We ran MS2 on KBaB5O9 (P21/c) and found that its atomic volume is 12.5 A^3/atom. Experiment gives it a volume of 12.29 Å³/atom (296 K, diffraction). We ran PBEsol on alpha-sodium aluminate and found that its atomic volume is 9.4 A^3/atom. We ran r2SCAN on InGaAl3N5 (#160) and found that its atomic volume is 11.6 A^3/atom. We ran r²SCAN+U on Sr3CoTa2O9 (#164) and found that its atomic volume is 12.9 A^3/atom.